Cu2ZnSnS4 (I-4): theory against experiment

Heat capacity at 300 K. Calculations give 184 J/(K mol Cu2ZnSnS4) with r²SCAN. Measurements give 190 J/(mol K) (heat capacity, polycrystal, 295 K, relaxation calorimetry).

Volume. Calculations give 18.89 Å³/atom with LDA, 19.66 Å³/atom with vdW-DF3-opt1, 20.21 Å³/atom with HSE06, 21.82 Å³/atom with BLYP, 19.69 Å³/atom with SCAN, 20.46 Å³/atom with PBE, 20.37 Å³/atom with SevenNet-0 (machine-learned potential), 20.32 Å³/atom with HSE12s, 19.36 Å³/atom with SG4, 19.61 Å³/atom with PBE+D3, 19.55 Å³/atom with MACE-MPA-0+D3(BJ) (machine-learned potential), 19.49 Å³/atom with r2SCAN+D3, 19.44 Å³/atom with PBEsol and 20.16 Å³/atom with PBE0. Experiment gives 20.02 Å³/atom (293 K, diffraction).

Debye temperature. Calculations give 321 K with r2SCAN, from the elastic constants and 325 K with r²SCAN. In the lab it is 302 K (single crystal, calorimetric, heat capacity below 7 K) and 294 K (polycrystal, calorimetric, relaxation calorimetry).

Density. Calculations give 4.6 g/cm³ with r²SCAN, 4.51 g/cm³ with HSE06, 4.66 g/cm³ with r2SCAN+rVV10, 4.46 g/cm³ with PBE, 4.68 g/cm³ with HSEsol, 4.678 g/cm³ with PBEsol and 4.71 g/cm³ with HSE06+D3. Measurements give 4.564 g/cm³ (kesterite, 300 K, X-ray).

Lattice constant a. Calculations give 5.391 Å with r2SCAN+rVV10, 5.317 Å with LDA, 5.47 Å with PBE, 5.496 Å with rVV10, 5.453 Å with HSE06, 5.385 Å with AM05, 5.45 Å with PBE0, 5.428 Å with vdW-DF3-opt2, 5.468 Å with optB88-vdW, 5.414 Å with r²SCAN, 5.387 Å with OFR2, 5.52 Å with revPBE, 5.4 Å with SCAN and 5.38 Å with PBEsol. In the lab it is 5.419 Å (powder, stoichiometric, cooled at 1 K/h).

Lattice thermal conductivity at 300 K. Calculations give 7.723 W/(m K) with PET-OMat-S (machine-learned potential), 12.46 W/(m K) with PBEsol, 3.6 W/(m K) with Slack's formula on r2SCAN's elastic constants, 9.957 W/(m K) with PET-OMAD-S (machine-learned potential), 9.38 W/(m K) with Boltzmann equation in r2SCAN, 6.61 W/(m K) with Boltzmann equation in PET-MAD, on a structure that the potential relaxed and DFT didn't, by the Boltzmann equation in a learned potential, 8.52 W/(m K) with Boltzmann equation in the hybrid HSE06, by the Boltzmann equation in HSE06, 9.956 W/(m K) with PET-OMat-S+D3(BJ) (machine-learned potential) and 9.545 W/(m K) with r²SCAN. Experiment gives 5.1 W/(m K) (thermal conductivity, single crystal, 295 K, 3-omega method).

Electronic dielectric constant. Calculations give 9.28 with r²SCAN, 7.78 with r2SCAN shifted to the HSE06 gap and 7.78 with an independent-particle absorption spectrum (r2SCAN, shifted to HSE06's gap), by independent particles. Measurements give 6.95 (Sellmeier extrapolation to infinite wavelength, spectroscopic ellipsometry), 7 (room-temperature ellipsometry) and 7.2 (room-temperature ellipsometry).

Lattice constant c. Calculations give 10.73 Å with HSE06+D3, 10.93 Å with optB88-vdW, 10.94 Å with PBE, 10.64 Å with LDA, 10.8 Å with vdW-DF-cx, 10.99 Å with LAK, 10.86 Å with PBE0, 10.85 Å with MS2, 10.73 Å with revPBE+D3, 10.76 Å with PBEsol, 10.87 Å with HSE06, 10.8 Å with SCAN, 10.82 Å with r²SCAN and 10.81 Å with r2SCAN0. In the lab it is 10.84 Å (kesterite).